First-principles data

* SmRh₂Si₂ [I4/mmm, No. 139]: PBE (remark: 4f levels left out) calculated VBM–CBM gap 0.00 eV
* Na₅AuBi₂ [P-6m2, No. 187]: HSE06 calculated VBM–CBM gap 0.00 eV
* Na₂CdSe₂ [Cmc2₁, No. 36]: DD-r2SCANH with spin-orbit coupling calculated VBM–CBM gap 2.79 eV
* CsSnI₃ [R-3m, No. 166]: HSE06 calculated VBM–CBM gap 1.87 eV
* Y₂O₃ [R-3c, No. 167], under biaxial strain of -2.4% in the (11-20) plane, other dimensions fixed: WC calculated VBM–CBM gap 4.37 eV [expt.: unstrained Y2O3 (Ia-3): band gap 5.8 eV]
* Na₄SrSI₄ [Pmmn, No. 59]: HSE06 calculated VBM–CBM gap 4.30 eV
* TlPt₂Se₃ [R-3m, No. 166]: HSE06 calculated VBM–CBM gap 1.39 eV
* ordered Cd₀.₅Zn₀.₅Te [P3m1, No. 156]: PBEsol calculated VBM–CBM gap 0.71 eV
* defect chalcopyrite CdGa₂S₄ [I-4, No. 82]: HSE06@PBE calculated VBM–CBM gap 3.27 eV [expt.: band gap 3.44 eV (defect chalcopyrite, 298 K)]
* NaInCl₄ [R-3m, No. 166], at a pressure of 1.5 GPa: HSE06@PBE calculated VBM–CBM gap 3.10 eV
* HoCuAs₂ [P4/nmm, No. 129]: HSE06 (remark: 4f levels left out) calculated VBM–CBM gap 0.00 eV
* Y₃Pa₂Ir₃ [P6₃/mcm, No. 193]: r2SCAN calculated VBM–CBM gap 0.00 eV
* MgZr2N3 [I4/mmm]: r2SCAN calculated VBM–CBM gap 0.00 eV
* Li₉BN₄ [P2/m, No. 10]: r2SCAN calculated VBM–CBM gap 2.26 eV
* Mg₂OsH₆ [Fm-3m, No. 225]: HSE06 calculated VBM–CBM gap 4.66 eV
* WSi₂N₄ [P6₃/mmc, No. 194]: DD-r2SCANH with spin-orbit coupling calculated VBM–CBM gap 2.81 eV
* Sr₃Ga₂O₅I₂ [I4/mmm, No. 139]: DD-RSH-CAM with spin-orbit coupling calculated VBM–CBM gap 3.07 eV
* alpha-MgH₂ [P4₂/mnm, No. 136]: PBE calculated VBM–CBM gap 3.73 eV
* Cs₂PbZnF₆ [Fm-3m, No. 225]: PBE0 calculated VBM–CBM gap 6.48 eV
* CsPdPS₄ [I4/mcm, No. 140]: PBE calculated VBM–CBM gap 1.54 eV
* PbO [P2₁3, No. 198]: DD-r2SCANH with spin-orbit coupling calculated VBM–CBM gap 3.39 eV [expt.: PbO (α, P4/nmm): band gap 1.96 eV (direct)]
* BaCd₂P₂ [P-3m1, No. 164]: r2SCAN calculated VBM–CBM gap 1.12 eV [expt.: band gap 1.46 eV (powder, photoluminescence)]
* FeCuBe₂ [P4/mmm, No. 123]: r2SCAN calculated VBM–CBM gap 0.00 eV
* Ba₂SnTe₃ [Imm2, No. 44]: HSE06 calculated VBM–CBM gap 2.29 eV
* ordered HgSe₀.₇₅S₀.₂₅ [Pm, No. 6]: HSE06 calculated VBM–CBM gap 1.69 eV
* FeCo₂Pd [P4mm, No. 99], under biaxial strain of +3.6% in the (110) plane: LDA calculated VBM–CBM gap 0.00 eV
* Sr₂RuNbO₆ [P4/mcc, No. 124]: PBEsol calculated VBM–CBM gap 0.00 eV
* PtTe [P6₃/mmc, No. 194]: r2SCAN calculated VBM–CBM gap 0.00 eV [expt.: PtTe (R-3m): band gap 0 eV (a metal, no gap)]
* CsLaRu₂O₇ [P4/mmm, No. 123]: r2SCAN calculated VBM–CBM gap 0.87 eV
* BiBO₃ [Cc, No. 9]: HSE06 calculated VBM–CBM gap 4.69 eV
* K2Mg2Si2O7 [P-31m]: HSE06 calculated VBM–CBM gap 7.06 eV
* B4 MgS: HSE06 calculated VBM–CBM gap 4.52 eV